{"formula": "LiFeVO4", "sg": "Cmcm", "xc": "r²SCAN+U", "volume [Å³/atom]": 11}
{"formula": "MgSF", "sg": "C2/m", "xc": "HSE", "volume [Å³/atom]": 17}
{"formula": "AlCaLa3MgO8", "sg": "#38", "xc": "HSE", "volume [Å³/atom]": 13}
{"formula": "F4H2Mg", "sg": "#70", "xc": "r²SCAN", "volume [Å³/atom]": 8}
{"formula": "Ag3Cl12Li4Rb", "sg": "#204", "xc": "r²SCAN", "volume [Å³/atom]": 22}
{"formula": "Co2FeSn3", "sg": "#51", "xc": "r²SCAN", "volume [Å³/atom]": 18}
{"formula": "Hg2PdTa", "sg": "#123", "xc": "r²SCAN", "volume [Å³/atom]": 19}
{"formula": "IOSb", "sg": "#129", "xc": "r²SCAN+D3(BJ)", "volume [Å³/atom]": 23}
{"formula": "F2GeLu2Ni", "sg": "#156", "xc": "HSE", "volume [Å³/atom]": 17}
{"formula": "LaAl4AgS8", "sg": "R3m", "xc": "GGA-PBEsol", "volume [Å³/atom]": 20}
{"formula": "AlPd3Pt4", "sg": "#139", "xc": "HSE", "volume [Å³/atom]": 15}
{"formula": "Pd2Au", "sg": "C2/c", "xc": "GGA-PBEsol", "volume [Å³/atom]": 15}
{"formula": "Mg2SeTe", "sg": "#59", "xc": "r²SCAN+rVV10", "volume [Å³/atom]": 23}
{"formula": "AlB2-type B2W", "case": "NM calculation", "xc": "r²SCAN", "volume [Å³/atom]": 9, "lab value": "B2W (P6/mmm): volume = 8.03 Å³/atom (diffraction)"}
{"formula": "CaGeZn", "sg": "#194", "xc": "PET-OMat-S (machine-learned potential)", "volume [Å³/atom]": 22}
{"formula": "Co3Ga2Ni3", "sg": "#47", "case": "ε_biax = +1.2% in the (001) plane", "xc": "GGA-PBEsol", "volume [Å³/atom]": 11}
{"formula": "Cu2InLa2", "sg": "#55", "xc": "r²SCAN", "volume [Å³/atom]": 24, "lab value": "Cu2InLa2 (P4/mbm): volume = 24.39 Å³/atom (diffraction)"}
{"formula": "Al2Br4HgPb", "sg": "#12", "xc": "GGA-PBEsol", "volume [Å³/atom]": 31}
{"formula": "Ir2NiSe4", "sg": "#227", "xc": "r²SCAN", "volume [Å³/atom]": 19}
{"formula": "BiInSn", "sg": "#107", "xc": "GGA-PBEsol", "volume [Å³/atom]": 28}
{"formula": "HfI7In3", "sg": "#8", "xc": "r²SCAN+rVV10", "volume [Å³/atom]": 41}
{"formula": "WCrFe", "sg": "Imma", "xc": "r²SCAN", "volume [Å³/atom]": 13}
{"formula": "NNb3Zn2", "sg": "#213", "xc": "r²SCAN", "volume [Å³/atom]": 14}
{"formula": "NiTi", "sg": "#129", "xc": "DFT-LDA", "volume [Å³/atom]": 13, "lab value": "NiTi (P21/m): volume = 13.68 Å³/atom (diffraction)"}